First-principles data

| compound | symmetry | case | method | remark | result | experimental value |
|---|---|---|---|---|---|---|
| In6N2PAs3 | P3m1 | - | DFT-PBEsol | - | energy of formation 0.05 eV/atom | - |
| Al₂LaBaO₆ | Fm3̄m, No. 225 | - | SevenNet-l3i5 (machine-learned potential) | - | bulk modulus 167 GPa | - |
| F-43m ZnTe(110) on I-42d ZnSnSb2(110) | - | - | r2SCAN+rVV10 with HSE06 band edges | not checked against measurements | valence offset (film less substrate) -0.75 eV; conduction offset (film less substrate) 0.92 eV | - |
| TaMgLaSrO₆ | Pc, No. 7 | Al_{Mg} | r2SCAN with HSE06 band edges | further charges may be stable | emission width at 300 K (hole capture at charge 0) 0.67 eV | - |
| Ag₂Pd₈Y | C2/m, No. 12 | - | DFT (r2SCAN) | - | mean Bader basin volume (Y) 12.8 Å³; mean Bader basin volume (Pd) 16.7 Å³; mean Bader basin volume (Ag) 15.6 Å³ | - |
| KPb2 | P63/mmc | - | DFT (r2SCAN) | - | states at Fermi level with spin-orbit coupling 0.45 per eV per atom | - |
| RbZn₄B₃O₉ | P2/c, No. 13 | Mn_{Zn}, Wyckoff site 4g, x = 0.21, y = 0.33, z = 0.56 | hybrid DFT (HSE06) | further charges may be stable | transition level above valence band (+2/+1) 0.20 eV; transition level below conduction band (+2/+1) 4.56 eV; transition level above valence band (+1/0) 1.25 eV; transition level below conduction band (+1/0) 3.52 eV | - |
| amorphous Ca0.7La0.3O1.15 on GaN | - | - | dielectric-dependent PBE0 | a learned potential made the glass | calculated insulator gap 4.744 eV | - |
| In₂Ti₆Si₂O₄₉P₁₂ | R3̄, No. 148 | - | r2SCAN shifted to the HSE06 gap | - | refractive index at 589 nm (across c) 1.78; refractive index at 589 nm (along c) 1.77 | - |
| Nb6IrPt | Pm-3 | - | DFT (r2SCAN) | - | electrons per atom (filled shells, Nb 4d) 4.2; band centre from the Fermi level (filled shells, Nb 4d) -2.43 eV; electrons per atom (filled shells, Ir 5d) 7.7; band centre from the Fermi level (filled shells, Ir 5d) -3.61 eV; electrons per atom (filled shells, Pt 5d) 8.7; band centre from the Fermi level (filled shells, Pt 5d) -4.46 eV | - |
| cubic Y₂O₃ | Ia3̄, No. 206 | As_{O} | DD-RSH-CAM | further charges may be stable | transition level above valence band (+3/+1) 3.18 eV; transition level below conduction band (+3/+1) 3.88 eV; transition level above valence band (+1/-1) 4.48 eV; transition level below conduction band (+1/-1) 2.57 eV | - |
| ZrS₂ | P2₁/m, No. 11 | temperature: 300 K | DFT (r2SCAN) | - | frequency below which heat is carried in 100 nm grains (50%) 89 cm-1; frequency below which heat is carried in 100 nm grains (90%) 248 cm-1 | - |
| Bi₂SrB₄O₁₀ | P1̄, No. 2 | - | DFT (r2SCAN) | - | field gradient Vzz (Sr) -3.62 ×10²¹ V/m²; field gradient's asymmetry (Sr) 0.63; quadrupole coupling size (Sr) 26.7 MHz; highest NQR line (Sr) 4.30 MHz | - |
| Sc4Ir2In5 | P2/m | - | DFT (r2SCAN) | - | width of hyperbolic range 0.00 eV; mean interband ε2 from 800 to 2500 nm 42 | - |
| Al₂Ca₃O₆ | I4/mmm, No. 139 | temperature: 300 K | DFT (r2SCAN) | - | lattice thermal conductivity within one 100 nm grain (a) 7.2 W/(m K); lattice thermal conductivity within one 100 nm grain (b) 7.2 W/(m K); lattice thermal conductivity within one 100 nm grain (c) 3.6 W/(m K) | - |
| InCd₂AgSe₄ | I4̄2m, No. 121 | - | HSE06 with spin–orbit coupling | - | undoped Seebeck coefficient with scattering by density of states (600 K) -950 μV/K; undoped Seebeck coefficient with scattering by density of states (900 K) -628 μV/K | - |
| Pb₂As₂O₅ | P2₁/c, No. 14 | temperature: 300 K | DFT (r2SCAN) | - | lattice thermal conductivity (a) 0.99 W/(m K); lattice thermal conductivity (b) 1.1 W/(m K); lattice thermal conductivity (c) 0.94 W/(m K) | - |
| RaN₂H₁₄B₂ | Pnc2, No. 30 | - | r2SCAN+rVV10 | - | electron mass within layers 0.62 m_e; electron density of states mass 0.59 m_e; effective density of conduction states at 300 K 1.1e+19 per cm³; distance to the next conduction band 0.70 eV; hole mass 2.2 m_e; hole mass within layers 3.0 m_e | - |
| Zn₃N₂ | P3̄m1, No. 164 | - | DFT-PBEsol | - | reflectance at 589 nm 28.74 %; refractive index at 589 nm 3.194; extinction coefficient at 589 nm 0.582; refractive index at 193 nm 2.040; extinction coefficient at 193 nm 1.562 | - |
| Y₂O₂CN₂ | P3̄m1, No. 164 | temperature: 600 K | DFT (r2SCAN) | - | cubic forces at classical thermal displacements percent of harmonic 22; four phonon percent of heat carrying phonons scattering 24; tunnelling percent of conductivity 10 | - |
| WC-type ZrTe | - | - | DFT (LDA) | - | volume 23.3 Å³/atom | volume 23.68 Å³/atom (diffraction) |
| Pd₁₅P₂ | R3̄, No. 148 | - | DFT (r2SCAN) | - | electron phonon coupling lambda 0.15; three lowest branches share of lambda 21 %; superconducting temperature 0.00 K; superconducting temperature anisotropic 0.00 K; Sommerfeld coefficient with phonon enhancement 15 mJ/(K² mol of formula units); states of both spins at Fermi level 0.33 per eV per atom | - |
| Ta₂MgO₆ | C2/m, No. 12 | - | PBEsol+U | doubtful: the cells may differ in a second way, such as a distortion that only some of them made, so their differences needn't come from the stated change | calculated band gap 4.36 eV | Ta2MgO6 (P42/mnm): band gap 4.28 eV (absorption edge in optical transmission) |
| CrSi₄O₁₀ | P1̄, No. 2 | - | r2SCAN+U | - | field gradient Vzz (Cr) -7.07 ×10²¹ V/m²; field gradient's asymmetry (Cr) 0.14; quadrupole coupling size (Cr) 25.6 MHz; highest NQR line (Cr) 12.9 MHz | - |